First-principles data

According to r2SCAN+rVV10, TlAuS (Imma) has a calculated band gap of 0.0 eV. In experiments on Y2C (R-3m), the volume is 22.71 Å³/atom (diffraction). At the DFT (PBE) level, rhombohedral Y₂C (yttrium hypocarbide) (R3̄m, no. 166) shows a volume of 23 Å³ per atom. At the r2SCAN+D4 level, triclinic Si₃Br₇ (P1̄, no. 2) shows a calculated least direct gap of 2.36 eV. At the WC level, Ruddlesden-Popper distrontium titanate (I4/mmm, no. 139) (-2% (001) biaxial strain) shows a hole mass (harmonic mean over directions) of 1.361 m_e, an energy relative to the unstrained cell of 10.49 meV/atom and a mean in-plane stress, positive in tension of -6.532 GPa. At the DFT (r2SCAN) level, Rb (Im-3m) shows a density of states within about 0.2 eV of the Fermi level of 0.824 states/eV per atom and a mean Fermi velocity of 8.164 10⁵ m/s. According to PET-OMAD-S (machine-learned potential), cubic ordered Sn₀.₃₇₅Si₀.₆₂₅ (P4̄3m, no. 215) has a volume of 25 Å³ per atom. At the optB86b-vdW level, tetragonal MgThSnBr₈ (I4̄, no. 82) shows a calculated band gap of 3.0 eV. At the DFT (r2SCAN) level, orthorhombic Ga₃PTe₃ (C222₁, no. 20) shows a formation energy of -0.4 eV per atom. According to DFT (r2SCAN), UTi2N2 (P-3m1) has a largest atomic moment of 1.14 μB, a magnetisation of 0.07 T, a size of the spin polarisation at Fermi level of 39 % and a lead of parallel spins over the best other order of 69 meV per magnetic atom. According to r2SCAN+rVV10, cubic Cs₃Pt₂Ge₂Br (F4̄3m, no. 216) has a calculated least direct gap of 1.18 eV. At the TASK level, monoclinic ZrO2 (P21/c) (at 3 GPa) (remark: doubtful) shows a hole mass (harmonic mean over directions) of 2.366 m_e. According to PBE+D3(BJ), rock salt zinc monosulfide has an energy relative to the zinc blende structure of 248.7 meV/atom. According to PET-OMat-S (machine-learned potential), InAlP2 (P-4m2) (+0.8% biaxial strain in the (100) plane) has an energy relative to the unstrained cell of 1.334 meV/atom and a mean in-plane stress, positive in tension of 1.131 GPa. According to MACE-MPA-0 (machine-learned potential), Au2PdSn (P-6m2) has a volume of 22 Å³ per atom. At the DFT (r2SCAN) level, tetragonal AuThN (I4/mmm, no. 139) shows a formation energy of -1.4 eV per atom. According to r2SCAN+rVV10, monoclinic V₂MoO₆F₄ (P2₁, no. 4) has a net magnetic moment of 0.0 μB per atom. When unstrained ScS (Fm-3m) is measured, the band gap is 0 eV (metallic, no gap). At the DFT (PBEsol) level, rock salt scandium monosulphide (+3% (111) biaxial strain) shows a calculated band gap of 0.0 eV. According to DFT (PBEsol), tetragonal SrTl₄ (I4/m, no. 87) has a formation energy of -0.2 eV per atom. At the DFT (r2SCAN) level, cubic LiPtSn₂ (Fm3̄m, no. 225) shows a formation energy of -0.3 eV per atom. According to DFT (r2SCAN), orthorhombic KHgVO₄ (Cmcm, no. 63) has a density of 5.06 g/cm³, an energy above competing phases of 30 meV/atom and a cohesive energy of 4.38 eV/atom. According to hybrid DFT (HSE06), orthorhombic AgAs (P2₁2₁2₁, no. 19) has a calculated least direct gap of 0.75 eV. According to DFT (PBEsol), tetragonal SnPbTe₂ (P4/mmm, no. 123) has a bulk modulus of 47 GPa. According to BEEF-vdW against the same mixture, orthorhombic Na₃SrPd (Cmcm, no. 63) (compare: mixture) has an energy in BEEF-vdW above the mixture of its competing phases of 21 meV per atom. According to DFT (r2SCAN), Mg2ZnBN3 (P63/mmc) has a formation energy of -0.9 eV per atom. At the r2SCAN+rVV10 level, trigonal PdPt₂S₆ (P3̄m1, no. 164) (temperature: 300) shows a lattice thermal conductivity in r2SCAN with dispersion forces at 300 K in the best direction of 129.6 W/(m K), a lattice thermal conductivity in its worst direction at 300 K by the Boltzmann equation in r2SCAN of 1.25 W/(m K), a ratio of the lattice thermal conductivity in r2SCAN with dispersion forces at 300 K in the best direction to that in the worst of 103.6, a mean lattice thermal conductivity with one isotope of each element at 300 K by the Boltzmann equation in r2SCAN of 93.53 W/(m K), a mean width of the phonons, as a share of their frequency, in r2SCAN with dispersion forces at 300 K of 0.2 % and a share of the lattice thermal conductivity that is tunnelling between modes at 300 K by the Boltzmann equation in r2SCAN of 0.0 %. According to HSE06@PBE, WMo3S6Se2 (P-6m2) (+2.25% uniaxial strain along [11-20]) (remark: doubtful: the k-points may have missed a band edge, or a crossing of bands) has a calculated band gap of 1.2 eV. Experiment gives MnI2 (CdI2 type, P-3m1) an ordered moment of 4.6 μB (for Mn, helimagnetic phase). According to r2SCAN+U+rVV10, orthorhombic MnI₂ (manganous iodide) (Pnnm, no. 58) has a largest atomic moment of 4.60 μB, a magnetisation of 0.00 T and a lead of parallel spins over the best other order of -24.2 meV per magnetic atom. According to DFT (r2SCAN), orthorhombic MgNiGe (Pnma, no. 62) has a density of 5.76 g/cm³, an energy above competing phases of -9 meV/atom, a cohesive energy of 3.78 eV/atom and a states at Fermi level of 0.39 per eV per atom. At the DFT (r2SCAN) level, trigonal CaMgZnN₂ (P3m1, no. 156) shows a formation energy of -0.8 eV per atom. As measured, OsP2 (Pnnm) has a density of 9.531 g/cm³ (300 K). At the DFT (r2SCAN) level, marcasite-type OsP2 (Pnnm) shows a density of 9.44 g/cm³, an energy above competing phases of -129 meV/atom and a cohesive energy of 5.57 eV/atom. At the DFT (r2SCAN) level, orthorhombic Mn₃Rh (Cmcm, no. 63) shows a density of 7.85 g/cm³, a cohesive energy of 4.09 eV/atom and a states at Fermi level of 0.41 per eV per atom. At the r2SCAN+rVV10, at 0 K, by one route level, orthorhombic K₂Ag₂SnTe₄ (Fmm2, no. 42) shows a spontaneous polarisation of 7.7 μC/cm².